compound  space group  case  experiment  functional  remark  result
Cl5 Li2 Ti1  No. 10  -  -  r²SCAN  -  largest atomic moment 0.73 μB; magnetisation 0.00 T; lead of parallel spins over the best other order -11 meV per magnetic atom
Ag13 In2 Sr3  No. 65  -  -  r²SCAN  -  volume 22.4 Å³ per atom
H3 Mg1 Ni2  No. 64  -  -  r²SCAN  -  energy of formation -0.20 eV per atom
ordered Ge0.75Si0.25  No. 115  uniaxial strain ∥ [001]: +4.5%, transverse dimensions constant  -  r²SCAN  -  calculated band gap 0.21 eV
Li4 O5 Te1  No. 87  -  -  HSE06  -  calculated least direct gap 5.16 eV; density 4.17 g/cm³
In1 N2 Ta1  No. 122  -  -  r²SCAN  -  net moment 0.00 μB per atom
F6 Na1 Rb2 Rh1  No. 225  lattice fixed to that of K2NaRhF6  -  r²SCAN  -  mean electron mass 2.05 electron masses
beta-SiC  -  -2% [001] uniaxial strain  unstrained SiC (β (cubic, 3C), F-43m): band gap = 2.3 eV  LDA  -  calculated band gap 1.03 eV
Li1 P1 Sr1  No. 129  gap: G0W0, wavelength: 589, thickness: 100  -  an independent-particle absorption spectrum (r²SCAN+rVV10, shifted to G0W0's gap)  -  calculated height of the onset of absorption above the band gap 0.00 eV; refractive index at 589 nm 2.88; birefringence at 589 nm 0.099
F1 Lu1 O3 Se1  No. 11  -  -  r²SCAN, of the electrons alone, at long wavelengths  -  refractive index 1.703; birefringence 0.229
Ga1 N2 Y1  No. 115  (110)-plane biaxial strain: +1.5%, cell clamped out of plane  -  LAK  -  hole mass (harmonic mean over directions) 1.557 m_e; energy relative to the unstrained cell 6.651 meV/atom; mean in-plane stress, positive in tension 4.050 GPa
As4 Ca1 Fe4 Rb1  No. 123  double counting: fixed, kelvin: 600  As4 Ca1 Fe4 Rb1 (1144, P4/mmm): band gap = 0 eV (a metal, no gap)  PBEsol+DMFT at 600 K with a fixed double counting, paramagnetic  -  paramagnet's gap by DMFT 0.0 eV; mass enhancement by DMFT 3.1; electronic heat capacity coefficient γ by DMFT, per formula unit 71.0 mJ/(mol K²); paramagnet's largest lasting local moment along one axis by DMFT 1.4 μB; largest instantaneous local moment along one axis by DMFT 2.21 μB
cubic BAs  No. 216  under 10 GPa  -  GFN1-xTB (tight binding)  -  hole mass (harmonic mean over directions) 0.202 m_e
Na  No. 229  -  plasma energy = 5.7 eV (by fitting optical data)  r²SCAN  -  density of states within about 0.2 eV of the Fermi level 0.443 states/eV per atom; mean Fermi velocity 11.16 10⁵ m/s; Drude plasma energy (mean over directions) 6.100 eV; resistivity times mean free path, ρλ (mean over directions) 14.37 10⁻¹⁶ Ω m²
TeSe  P2  -  -  r²SCAN+rVV10+SOC  doubtful: it includes the strain energy of another functional's geometry  energy of mixing from Te and Se in the P3121 structure 11.90 meV/atom
As1 B4 N3  No. 215  -  -  PBE  doubtful: it includes the strain energy of another functional's geometry  energy of mixing from BN and BAs in the F-43m structure 666.4 meV/atom
Lu(IO3)(OH)2  P1  -  -  r²SCAN+rVV10  -  volume 14.4 Å³ per atom
C2 Co1 Li1 O6  No. 163  pair: Co Li  -  PET-OMATPES, in a cluster expansion on structures that the potential relaxed and DFT didn't  -  share of antisites at 1000 K by a learned potential's cluster expansion 0.0 %; ordering energy by a learned potential's cluster expansion 78 meV per atom
Pd1 Ru1 Y2  No. 225  -  -  r²SCAN  -  volume 20.4 Å³ per atom
B1 N1  No. 187  -  B1 N1 (F-43m): volume = 5.91 Å³/atom (diffraction)  rev-vdW-DF2  -  volume 8.9 Å³ per atom
Cl3 K1 Sn1  No. 62  -  -  HSE06  -  calculated least direct gap 4.12 eV
Se8 Ti5  No. 12  -  -  r²SCAN+D4  the magnetic order is undecided  largest atomic moment 0.50 μB; magnetisation 0.00 T; size of the spin polarisation at Fermi level 0.0 %; lead of parallel spins over the best other order -3 meV per magnetic atom
B2 Cs1 O6 Ta1  No. 166  -  -  a symmetry test for piezoelectricity  -  size of the longitudinal piezoelectric coefficient d along c 0.0 pC/N; largest coupling of a longitudinal thickness vibration 0.0 %; largest longitudinal piezoelectric strain coefficient 0.0 pC/N; largest longitudinal piezoelectric stress coefficient 0.00 C/m²; largest transverse coefficient e31,f of a clamped film 0.00 C/m²; largest longitudinal piezoelectric voltage coefficient 0 mV m/N
Ba2ZnTeO6  Fm-3m  -  -  r²SCAN  -  density 6.92 g/cm³; energy above competing phases -42 meV/atom; cohesive energy 4.69 eV/atom
Rb2CoCl6  Fm-3m  -  -  r²SCAN+U  -  density 3.10 g/cm³; energy above competing phases 106 meV/atom; states at Fermi level 0.70 per eV per atom
Tl2PbGeSe4  I-42m  -  -  r²SCAN  -  density 7.08 g/cm³; energy above competing phases 44 meV/atom; cohesive energy 3.10 eV/atom
cubic perovskite SrZrO3  -  -  -  HSE06  -  calculated least direct gap 5.27 eV
Cs2 Hg1 I6 Sb1  No. 225  -  -  r²SCAN  -  net moment 0.00 μB per atom
Cd1 Ge1 N2  No. 166  lattice fixed to that of ZnGeN2  -  PBE+rVV10L+U  -  mean electron mass 0.63 electron masses
C  -  sheet, two layers, parallel, C over a hollow  -  rev-vdW-DF2  -  lattice constant a 2.465 Å; mean distance to the nearest neighbour 1.423 Å; height between the outermost atoms 3.366 Å; spacing of the two layers' centres 3.365 Å
Ba2 O6 Sn1 Zr1  No. 225  -  -  SCAN  doubtful  hole mass (harmonic mean over directions) 1.227 m_e
tetragonal MgF2  -  -  volume = 10.88 Å³/atom (diffraction)  PBEsol  -  volume 11.0 Å³ per atom